Compound; Symmetry; System; Method; Remark; Result; lab value
Cu2MgSiS4; I-42m; holes; r2SCAN with spin–orbit coupling; -; "maximum power factor divided by relaxation time at room temperature 18 ×10¹⁰ W/(m K² s); maximum power factor divided by relaxation time at 600 K 48 ×10¹⁰ W/(m K² s); maximum power factor divided by relaxation time at 900 K 64 ×10¹⁰ W/(m K² s)"; -
beta-Mn-type Mo3Al2C; -; -; r²SCAN; -; "calculated density 7.30 g/cm3; decomposition energy (negative if stable) 61 meV/atom; cohesive energy 5.48 eV/atom; DOS(E_F) 0.61 per eV per atom"; -
orthorhombic GdFeO3; No. 62; -; HSE; -; calculated E_g 3.65 eV; band gap 2.21 eV (powder, UV-vis absorption)
orthorhombic Ca3AlP3; No. 62; Al_P, Wyckoff 4c, x = 0.04, y = 0.25, z = 0.35; HSE; -; "(+/2+) defect level above the top of the valence band 0.32 eV; (+/2+) defect level below the bottom of the conduction band 1.23 eV; (0/+) defect level above the top of the valence band 0.55 eV; (0/+) defect level below the bottom of the conduction band 1.01 eV; (−/0) defect level above the top of the valence band 0.95 eV; (−/0) defect level below the bottom of the conduction band 0.60 eV"; -
monoclinic CsKMgCl4; No. 11; -; r2SCAN+rVV10; -; "E above hull 55 meV/atom; cohesive energy 3.53 eV/atom; calculated density 2.63 g/cm3"; -
orthorhombic Pd5Pt2Zn; No. 55; -; r²SCAN; -; "partial DOS of Pd 4d states at E_F per eV and Pd atom 1.21; partial DOS of Pt 5d states at E_F per eV and Pt atom 1.44; partial DOS of Zn 3d states at E_F per eV and Zn atom 0.010"; -
tetragonal Zn2InAl2; No. 139; -; r²SCAN; -; "width of the energy range where the principal components of Re ε differ in sign 0.00 eV; mean ε2 over 800–2500 nm (interband only, no Drude term) 64"; -
cubic CeNiF6; No. 225; -; r2SCAN+U; -; average volume per atom 17.9 A^3/atom; -
RuO2(110)/hexagonal BN(0001) interface; -; -; r2SCAN+rVV10; -; "minimum interfacial distance 1.65 Å; interfacial dipole -0.21 eV"; -
Sr2AcPaO6; P21/c; -; r²SCAN; -; "hole effective mass m_h* at 4° from [100] 1.8 m_0; m_h* (∥ b) 2.0 m_0; effective hole mass along a direction tilted 4° from the normal to the a–b plane 4.0 m_0"; -
RbCaZrF7; Cmcm; -; r²SCAN; -; average volume per atom 16.4 A^3/atom; -
monoclinic SrBiBS4; No. 12; -; HSE; -; calculated E_g 2.38 eV; -
Pb3SnSe4; C2/m; -; MACE-MPA-0 (machine-learned potential); -; formation enthalpy -0.54 eV/atom; -
arsenopyrite-type IrN2; -; -; HSE; -; calculated E_g 1.15 eV; -
rhombohedral AuGeAs; No. 160; -; GGA-PBEsol; -; calculated E_g 0.26 eV; -
tetragonal TaRuRhAl; No. 119; -; r²SCAN; -; formation enthalpy -0.77 eV/atom; -
monoclinic Na3TaF8; No. 15; CB electrons; HSE06 with spin–orbit coupling; The electrons are so heavy that they may hop rather than move in bands, which the calculation assumes; "Seebeck coefficient at 600 K and a carrier concentration of 1e+18 cm⁻³ -796 uV/K; Seebeck coefficient at 600 K and a carrier concentration of 1e+19 cm⁻³ -597 uV/K; Seebeck coefficient at 600 K and a carrier concentration of 1e+20 cm⁻³ -399 uV/K; Seebeck coefficient at 600 K and a carrier concentration of 1e+21 cm⁻³ -197 uV/K"; -
hexagonal Ca6CoN5; No. 193; -; HSE; -; calculated smallest direct gap 1.86 eV; -
orthorhombic Eu3GaO6; No. 36; -; r²SCAN; -; "ratio of bulk modulus to shear modulus 2.29; longitudinal speed of sound 5.37 km s⁻¹; v_t 2.82 km s⁻¹; mean sound speed 3.15 km s⁻¹; θ_Debye 389 K; theoretical minimum κ_L 1.0 W/mK"; -
orthorhombic LaY5Rh6; No. 71; -; r²SCAN; -; calculated E_g 0.00 eV; -
Fe2Si; P-3m1; +0.5% biaxial strain in the (0001) plane; GGA-PBEsol; -; "DOS within ~0.2 eV of E_F 0.575 states/eV per atom; spin polarization near E_F 53.56 %; largest on-site spin moment 2.558 μ_B; energy difference ΔE with respect to the unstrained lattice 0.875 meV/atom; direction-averaged in-plane stress σ_ip (positive for tension) 2.722 GPa"; -
orthorhombic Pd2CuAuZn; No. 63; -; HSE12s; -; DOS within ~0.2 eV of E_F 0.228 states/eV per atom; -
trigonal CsPuVCl6; No. 149; -; r2SCAN+U+rVV10 shifted to the HSE06 gap; -; "ordinary index n_o at 589 nm (E ⊥ c) 1.64; refractive index n in the crystallographic c direction at λ = 589 nm 1.61"; -
orthorhombic BaPdS2; No. 63; P_S; HSE; -; "(0/+) defect level above the top of the valence band 0.77 eV; (0/+) defect level below the bottom of the conduction band 0.43 eV; (−/0) defect level above the top of the valence band 1.11 eV; (−/0) defect level below the bottom of the conduction band 0.09 eV"; -
tetragonal InB3As4; No. 115; -; TASK; -; calculated E_g 0.55 eV; -
monoclinic NaV2O4; No. 15; -; r2SCAN+U; -; "effective density of states in the valence band at room temperature 5.6e+19 cm⁻³; splitting between the top valence band and the next same-spin band 0.38 eV; energy separation between the spin-up and spin-down valence-band maxima 2.38 eV"; -
monoclinic NiSbS; No. 14; -; r²SCAN; -; "number of 3d electrons per nickel atom in filled states 8.8; occupied Ni 3d band centre relative to E_F -2.54 eV; number of 5s electrons per antimony atom in filled states 1.8; occupied Sb 5s band centre relative to E_F -9.64 eV; number of 5p electrons per antimony atom in filled states 3.1; occupied Sb 5p band centre relative to E_F -4.08 eV"; -
orthorhombic CsAuSe; No. 63; -; r2SCAN+rVV10; -; "shortest Au–Se bond length 2.43 Å; shortest Cs–Se bond length 3.60 Å"; -
ZnSiAs2(100)/MgGeP2(100) interface, fit 2; -; -; r2SCAN+rVV10 with dielectric-dependent hybrid r2SCAN band edges; not checked against measurements; "valence-band edge of the film above that of the substrate 0.77 eV; conduction-band edge of the film above that of the substrate 0.28 eV"; -
orthorhombic Mg3Pd3Ga8; No. 71; -; r²SCAN; -; formation enthalpy -0.35 eV/atom; -
Mg2Au4SeS7; P1; -; r²SCAN; -; "max. Γ phonon freq. (computed cell) 372.9 cm⁻¹; ΔH_mix relative to MgAu2Se4 (I41/a) and MgAu2S4 (I41/a) 0.702 meV/atom"; -
rhombohedral MgCdO2; No. 166; -; PET-MAD-S 1.6+D3(BJ) (machine-learned potential); -; average volume per atom 11.0 A^3/atom; -